Simulation summary

compound & symmetry & case & functional & remark & theoretical lowest direct band-gap energy E$_{dir}$ [eV] & experimental value \\
\hline
ScInN2 & P4/mmm & - & PBE0 & - & 2.816 & - \\
ordered In$_{0.5}$Ga$_{0.5}$N & No. 166 & (0001) plane strained biaxially by -1% & HSE06@PBE & - & 1.810 & In0.5Ga0.5N (alloy, wurtzite, P63mc): band gap 1.75 eV (film, 295 K, optical absorption) \\
ZrTi2S6 & P-3m1 & on the lattice of ZrSn2S6 & HSE06 hybrid DFT & doubtful: the step to a band edge, which was taken from another method's bands, may not hold here & 1.185 & - \\
BaCu$_2$S$_2$ & No. 139 & - & r2SCAN+rVV10 & - & 0.714 & BaCu2S2 (α, Pnma): band gap 2.3 eV \\